Simulation summary

HSE06 hybrid DFT gives Ca2La2Pd2CuAg (Cm, no. 8) (at 1.5 GPa) a computed Eg of 0.00 eV.
r2SCAN meta-GGA predicts that Hf2As (Pnnm) has an equilibrium crystal shape (ECS) elongation of 1.02, a flatness of the Wulff construction of 1.06, a proportion of the equilibrium particle surface occupied by the dominant facet type of 16 %, a Wulff-averaged surface energy of 1.81 J/m2, a formation energy at a particle size of 5 nm of -0.625 eV/atom and an equilibrium crystal shape (ECS) sphericity Ψ of 0.95.
r2SCAN meta-GGA predicts that spinel MgSc2Te4 has a hole Fröhlich polaron binding energy of 25 meV and an electron Fröhlich polaron binding energy of 22 meV.
r2SCAN meta-GGA gives the Mg-Pd-Ga compound Mg7Pd2Ga2 (C2/m, no. 12) a shear modulus μ of 37.1 GPa, a Young's modulus E of 93.7 GPa, a Poisson ratio (ν) of 0.26, a ρ of 4.29 g/cm3, a bulk modulus under hydrostatic loading of 66.2 GPa and a universal anisotropy factor AU of 0.47.
r2SCAN meta-GGA gives the gold indium antimonide Au3In2Sb (Cmcm, no. 63) a formation energy of -0.20 eV/atom.
r2SCAN+rVV10 predicts that K8P2Po (Immm, no. 71) has an E(VB) − E(VB−1) of 0.00 eV.
DFT-LDA predicts that Ba3SnO4 (Pmm2) (remark: doubtful: it includes the strain energy of another functional's geometry) has a formation energy of -2.48 eV/atom.
r2SCAN meta-GGA gives a neutral O vacancy (V_O) in mercury cadmium oxide HgCd5O6 (C2/m, no. 12) (site 8j at 0.25 0.33 0.75, O-rich) a formation energy before relaxation of 2.49 eV.
r2SCAN meta-GGA gives the Na-Mg-In compound Na4MgIn3 (P-4m2, no. 115) a mean Bader atomic volume of sodium of 10.4 Å3, a mean Bader atomic volume of magnesium of 16.6 Å3 and a mean Bader atomic volume of indium of 46.9 Å3.
r2SCAN+U gives In2CrF4 (I4/mmm) an unscreened free-electron (Drude) plasma energy of 2.17 eV, a lowest of the three principal unscreened plasma energies of 1.91 eV, an energy of the lowest plasmon mode of 1.09 eV, an interband absorption onset energy of 0.52 eV, a photon-energy span of the clear window above the plasmon of 0.00 eV and a total solar absorptance of an opaque surface of 84 %.
r2SCAN meta-GGA gives Na2CdInO4 (P2/m) an In–O nearest-neighbor distance of 2.18 Å, a Cd–O nearest-neighbor distance of 2.26 Å and a Na–O nearest-neighbor distance of 2.39 Å.
HSE06+D3 predicts that hafnium triselenide (P2_1/m, no. 11) has a volume of 23.7 Å3/atom.
r2SCAN+rVV10 predicts that P6/mmm AlB2(10-12) on I41md NbAs(001), fit 4 has a shortest nearest-neighbor distance across the interface of 2.08 Å and a contact potential difference Φ(AlB2) − Φ(NbAs) of 0.976 eV.
r2SCAN and r2SCAN+rVV10 gives Mg3Hg2Se5 (I-4m2) (remark: signs depend on the cell's orientation) a lattice-mediated part of the Pockels coefficient r51 of 3.01 pm/V and a lattice-mediated part of the Pockels coefficient r13 of 1.61 pm/V.
r2SCAN+U gives SrFe(PO4)F2 (P21/c) (at 300 K) a lattice thermal conductivity along the a axis within a single 100 nm grain of 1.5 W/m·K, a lattice thermal conductivity along the b axis within a single 100 nm grain of 0.81 W/m·K and a κL ∥ c (within one 100 nm grain) of 1.6 W/m·K.
r2SCAN + SOC gives p-type carriers in rubidium scandium chromium oxide RbScCr2O8 (C2/m, no. 12) an absolute Seebeck coefficient S(T = 900 K) at doping level N = 1e+18 cm⁻³ of 801 uV/K, an absolute Seebeck coefficient S(T = 900 K) at doping level N = 1e+19 cm⁻³ of 602 uV/K, an absolute Seebeck coefficient S(T = 900 K) at doping level N = 1e+20 cm⁻³ of 404 uV/K and an absolute Seebeck coefficient S(T = 900 K) at doping level N = 1e+21 cm⁻³ of 209 uV/K.
r2SCAN+rVV10 shifted to the HSE06 gap gives TlHfS2Cl (P2_1/m, no. 11) a long-wavelength refractive index of 2.51, a high-frequency dielectric constant of 6.32, a n(589 nm) of 2.74, an optical birefringence (λ → ∞) of 0.224, a Δn at 589 nm of 0.359 and a direct-transition absorption onset at α = 1 × 10⁴ cm⁻¹ of 2.59 eV.
r2SCAN+rVV10 shifted to the HSE06 gap gives the francium rubidium sodium antimonide FrRbNaSb (P-3m1, no. 164) a computed E_onset − Eg of 0.23 eV, a direct-transition absorption onset at α = 10 × 10⁴ cm⁻¹ of 1.85 eV, an α_dir(589 nm) of 25 per μm and a photovoltaic efficiency limit of a 0.5 μm film from direct optical transitions of 21.6 %.
r2SCAN+rVV10 gives the indium aluminum arsenide InAl2As3 (Cc, no. 9) a shear modulus μ of 39 GPa and a Young's modulus E of 98 GPa.
r2SCAN+U predicts that GaCrCl2F (P4/mmm, no. 123) has a mean combined spin moment of each Cr atom and the polarization it induces of 4 Bohr magnetons.
When GaTe0.5Se0.5 (alloy, monoclinic, C2/m) is measured, the band gap is 1.8 eV (nanostructure, photoluminescence). HSE06 hybrid DFT gives a randomly mixed alloy of GaTeSe (Se content 50%) (P6_3/mmc, no. 194) a computed Eg (with SOC) of 1.36 eV, a computed smallest direct gap of 1.57 eV and a computed band-gap bowing of 0.03 eV.
r2SCAN shifted to the HSE06 gap predicts that Sn3GeO5 (P2_1, no. 4) has a long-wavelength refractive index of 2.31, a high-frequency dielectric constant of 5.33, a n(589 nm) of 2.49, an optical birefringence (λ → ∞) of 0.046, a Δn at 589 nm of 0.073 and a direct-transition absorption onset at α = 1 × 10⁴ cm⁻¹ of 2.84 eV.
r2SCAN+rVV10 with HSE06 band edges predicts that a rhombohedral antimony(0001) contact on cubic potassium selenide (110) (remark: this method failed a lab check: a barrier's change between two metals on one substrate) has an n-type Schottky barrier of 1.38 eV and a p-type Schottky barrier of 1.58 eV.
r2SCAN meta-GGA gives the lithium palladium aluminum fluoride LiPdAlF6 (P-31c, no. 163) a 1D u_rms(Li) at 0 K of 0.084 Å, a 1D u_rms(Pd) at 0 K of 0.035 Å, a 1D u_rms(Al) at 0 K of 0.044 Å and a 1D u_rms(F) at 0 K of 0.060 Å.